Simulation summary

With DFT (r2SCAN), we obtain for Sc₅Ni₄Al intermetallic (P4/mmm) a field gradient Vzz (Al) of -0.97 ×10²¹ V/m², a field gradient's asymmetry (Al) of 0.00, a quadrupole coupling size (Al) of 3.44 MHz and a highest NQR line (Al) of 1.03 MHz.
With DFT (r2SCAN), we obtain for ThRh2Ga (P63/mmc) a field gradient Vzz (Ga) of 8.02 ×10²¹ V/m², a field gradient's asymmetry (Ga) of 0.00, a quadrupole coupling size (Ga) of 33.2 MHz and a highest NQR line (Ga) of 16.6 MHz.
Calculations on sodium thallium copper iodide (NaTlCuI₃) (P2₁/m) with r2SCAN+rVV10 yield a field gradient Vzz (Na) of -0.125 ×10²¹ V/m², a field gradient's asymmetry (Na) of 0.57, a quadrupole coupling size (Na) of 0.313 MHz, a highest NQR line (Na) of 0.165 MHz, a field gradient Vzz (Tl) of 5.25 ×10²¹ V/m² and a field gradient's asymmetry (Tl) of 0.82.
Calculations on barium strontium molybdenum oxide (BaSr₄Mo₅O₁₅) (P4/mmm) with r2SCAN+U yield a field gradient Vzz (Ba) of 3.08 ×10²¹ V/m², a field gradient's asymmetry (Ba) of 0.00, a quadrupole coupling size (Ba) of 17.6 MHz and a highest NQR line (Ba) of 8.80 MHz.
With DFT (r2SCAN), we obtain for β1-K₂ThF₆ a field gradient Vzz (K) of 2.04 ×10²¹ V/m², a field gradient's asymmetry (K) of 0.00, a quadrupole coupling size (K) of 2.97 MHz, a highest NQR line (K) of 1.48 MHz, a field gradient Vzz (Th) of -6.94 ×10²¹ V/m² and a field gradient's asymmetry (Th) of 0.00.
With DFT (r2SCAN), we obtain for Ti₂IrZn intermetallic (Cmcm) a field gradient Vzz (Ti) of 2.68 ×10²¹ V/m², a field gradient's asymmetry (Ti) of 0.84, a quadrupole coupling size (Ti) of 16.0 MHz, a highest NQR line (Ti) of 3.17 MHz, a field gradient Vzz (Zn) of 2.38 ×10²¹ V/m² and a field gradient's asymmetry (Zn) of 0.09.
Calculations on C₈H₂₄Cl₂S₂Sb₂Sn (P2₁/c) with r2SCAN+rVV10 yield a field gradient Vzz (Sn) of -50.1 ×10²¹ V/m², a field gradient's asymmetry (Sn) of 0.15, a field gradient Vzz (Sb) of 13.2 ×10²¹ V/m², a field gradient's asymmetry (Sb) of 0.22, a quadrupole coupling size (Sb) of 173 MHz and a highest NQR line (Sb) of 51.4 MHz.
Calculations on Fe₂P₃S (Pm) with DFT (r2SCAN) yield a field gradient Vzz (S) of 6.01 ×10²¹ V/m², a field gradient's asymmetry (S) of 0.86, a quadrupole coupling size (S) of 10.1 MHz and a highest NQR line (S) of 5.62 MHz.
Calculations on Ta₁₂Cr intermetallic (R3̄m) with DFT (r2SCAN) yield a field gradient Vzz (Cr) of -1.46 ×10²¹ V/m², a field gradient's asymmetry (Cr) of 0.00, a quadrupole coupling size (Cr) of 5.31 MHz and a highest NQR line (Cr) of 2.65 MHz.
With DFT (r2SCAN), we obtain for calcium cobalt germanide (CaCo₂Ge₂) (P4/nmm) a field gradient Vzz (Ca) of 0.72 ×10²¹ V/m², a field gradient's asymmetry (Ca) of 0.23, a quadrupole coupling size (Ca) of 0.713 MHz and a highest NQR line (Ca) of 0.152 MHz.
With DFT (r2SCAN), we obtain for scandium oxide (ScO₂) (C2/m) a field gradient Vzz (Sc) of 0.90 ×10²¹ V/m², a field gradient's asymmetry (Sc) of 0.50, a quadrupole coupling size (Sc) of 4.81 MHz and a highest NQR line (Sc) of 1.00 MHz.
With r2SCAN+rVV10, we obtain for lanthanum cobalt carbide (La₂CoC) (Immm) a field gradient Vzz (C) of -2.75 ×10²¹ V/m².
With DFT (r2SCAN), we obtain for manganese iron gallium nitride (MnFe₂GaN) (C2/m) a field gradient Vzz (Mn) of -6.72 ×10²¹ V/m², a field gradient's asymmetry (Mn) of 0.21, a quadrupole coupling size (Mn) of 53.7 MHz, a highest NQR line (Mn) of 16.0 MHz, a field gradient Vzz (Fe) of -5.23 ×10²¹ V/m² and a field gradient's asymmetry (Fe) of 0.30.
Calculations on potassium barium silver telluride (KBaAg₂Te₄) (I4mm) with r2SCAN+rVV10 yield a field gradient Vzz (K) of 0.32 ×10²¹ V/m², a field gradient's asymmetry (K) of 0.00, a quadrupole coupling size (K) of 0.461 MHz, a highest NQR line (K) of 0.230 MHz, a field gradient Vzz (Ag) of 3.34 ×10²¹ V/m² and a field gradient's asymmetry (Ag) of 0.96.
With DFT (r2SCAN), we obtain for LaAu₄In₃ intermetallic (R3̄m) a field gradient Vzz (La) of 3.84 ×10²¹ V/m², a field gradient's asymmetry (La) of 0.00, a quadrupole coupling size (La) of 19.1 MHz and a highest NQR line (La) of 4.10 MHz.
Calculations on CoPtSi4 (R-3m) with DFT (r2SCAN) yield a field gradient Vzz (Co) of -1.61 ×10²¹ V/m², a field gradient's asymmetry (Co) of 0.00, a quadrupole coupling size (Co) of 16.3 MHz and a highest NQR line (Co) of 3.50 MHz.
Calculations on Ba₃NbP₃O (Pnma) with r2SCAN+rVV10 yield a field gradient Vzz (Nb) of -5.66 ×10²¹ V/m², a field gradient's asymmetry (Nb) of 0.03, a quadrupole coupling size (Nb) of 43.8 MHz, a highest NQR line (Nb) of 7.30 MHz, a field gradient Vzz (O) of -0.51 ×10²¹ V/m² and a field gradient's asymmetry (O) of 0.57.
With r2SCAN+rVV10, we obtain for rubidium thallium tin bromide (RbTlSn₂Br₆) (C2/c) a field gradient Vzz (Sn) of -13.8 ×10²¹ V/m² and a field gradient's asymmetry (Sn) of 0.15.
Calculations on lithium aluminum fluoride (LiAlF₄) (P2₁/c) with DFT (r2SCAN) yield a field gradient Vzz (Li) of 0.154 ×10²¹ V/m², a field gradient's asymmetry (Li) of 0.36, a quadrupole coupling size (Li) of 0.149 MHz, a highest NQR line (Li) of 0.076 MHz, a field gradient Vzz (Al) of -2.86 ×10²¹ V/m² and a field gradient's asymmetry (Al) of 0.15.
Calculations on Ba₂PdAu intermetallic (P4/mmm) with DFT (r2SCAN) yield a field gradient Vzz (Ba) of 1.27 ×10²¹ V/m², a field gradient's asymmetry (Ba) of 0.09, a quadrupole coupling size (Ba) of 7.25 MHz, a highest NQR line (Ba) of 3.63 MHz, a field gradient Vzz (Pd) of -0.55 ×10²¹ V/m² and a field gradient's asymmetry (Pd) of 0.00.
Calculations on Y4PtPSe2 (P2/m) with DFT (r2SCAN) yield a field gradient Vzz (P) of 0.62 ×10²¹ V/m² and a field gradient's asymmetry (P) of 0.07.
Calculations on potassium lanthanum erbium selenide (K₃LaEr₂Se₆) (C2/m) with r2SCAN+rVV10 yield a field gradient Vzz (La) of 4.90 ×10²¹ V/m², a field gradient's asymmetry (La) of 0.00, a quadrupole coupling size (La) of 24.4 MHz and a highest NQR line (La) of 5.23 MHz.
Calculations on thortveitite-type Cu₂As₂O₇ with r2SCAN+U yield a field gradient Vzz (Cu) of 23.2 ×10²¹ V/m², a field gradient's asymmetry (Cu) of 0.15, a quadrupole coupling size (Cu) of 124 MHz, a highest NQR line (Cu) of 62.1 MHz, a field gradient Vzz (As) of 14.9 ×10²¹ V/m² and a field gradient's asymmetry (As) of 0.07.
With r2SCAN+U, we obtain for lithium thallium cobalt fluoride (LiTlCoF₆) (P4₂nm) a field gradient Vzz (Co) of -9.88 ×10²¹ V/m², a field gradient's asymmetry (Co) of 0.14, a quadrupole coupling size (Co) of 100 MHz and a highest NQR line (Co) of 21.5 MHz.
Calculations on La₃Ga intermetallic (Pm3̄m) with DFT (r2SCAN) yield a field gradient Vzz (La) of 16.5 ×10²¹ V/m², a field gradient's asymmetry (La) of 0.00, a quadrupole coupling size (La) of 82.1 MHz, a highest NQR line (La) of 17.6 MHz and a field gradient Vzz (Ga) of 0.00 ×10²¹ V/m².
Calculations on samarium rhodium boride (SmRh₄B₄) (P4₂/nmc) with DFT (r2SCAN) yield a field gradient Vzz (Rh) of -3.02 ×10²¹ V/m², a field gradient's asymmetry (Rh) of 0.62, a field gradient Vzz (B) of -0.41 ×10²¹ V/m², a field gradient's asymmetry (B) of 0.49, a quadrupole coupling size (B) of 0.404 MHz and a highest NQR line (B) of 0.210 MHz.
Calculations on lanthanum niobium oxide (LaNbO₄) (P2/c) with DFT (r2SCAN) yield a field gradient Vzz (La) of -5.51 ×10²¹ V/m², a field gradient's asymmetry (La) of 0.24, a quadrupole coupling size (La) of 27.4 MHz, a highest NQR line (La) of 5.84 MHz, a field gradient Vzz (Nb) of -11.0 ×10²¹ V/m² and a field gradient's asymmetry (Nb) of 0.15. As measured, LaNbO4 (C2/c) has a field gradient asymmetry of 0.44 (for La, by nuclear magnetic resonance, on a powder) and a quadrupole coupling of 36 MHz (for La, for ¹³⁹La, by nuclear magnetic resonance, on a powder).
Calculations on Li2AmBr6 (P-31m) with r2SCAN+rVV10 yield a field gradient Vzz (Li) of 0.00 ×10²¹ V/m², a field gradient Vzz (Br) of 15.4 ×10²¹ V/m², a field gradient's asymmetry (Br) of 0.16, a quadrupole coupling size (Br) of 115 MHz and a highest NQR line (Br) of 57.6 MHz.
Calculations on K₂CeBr₂Cl₄ (C2/m) with r2SCAN+rVV10 yield a field gradient Vzz (Br) of 6.06 ×10²¹ V/m², a field gradient's asymmetry (Br) of 0.27, a quadrupole coupling size (Br) of 45.2 MHz, a highest NQR line (Br) of 22.9 MHz, a field gradient Vzz (Cl) of 2.20 ×10²¹ V/m² and a field gradient's asymmetry (Cl) of 0.31.
Calculations on Ti4Mn3Rh (Pmmm) with DFT (r2SCAN) yield a field gradient Vzz (Rh) of 5.92 ×10²¹ V/m² and a field gradient's asymmetry (Rh) of 0.03.
Calculations on lanthanum zinc antimonide (La₄Zn₃Sb₈) (I4̄2m) with r2SCAN+rVV10 yield a field gradient Vzz (La) of 2.54 ×10²¹ V/m², a field gradient's asymmetry (La) of 0.86, a quadrupole coupling size (La) of 12.6 MHz and a highest NQR line (La) of 2.49 MHz.
With DFT (r2SCAN), we obtain for LuScIn (P63/mmc) a field gradient Vzz (Lu) of -6.82 ×10²¹ V/m², a field gradient's asymmetry (Lu) of 0.00, a quadrupole coupling size (Lu) of 576 MHz, a highest NQR line (Lu) of 123 MHz, a field gradient Vzz (Sc) of 1.92 ×10²¹ V/m² and a field gradient's asymmetry (Sc) of 0.00.